GaN (hexagonal, P63mc, Z = 2) | measured | unit cell volume 45.24 Å³
NaLi2BO3 (P21/c, 56 atoms per cell, diffraction) | measured | unit cell volume 547.4 Å³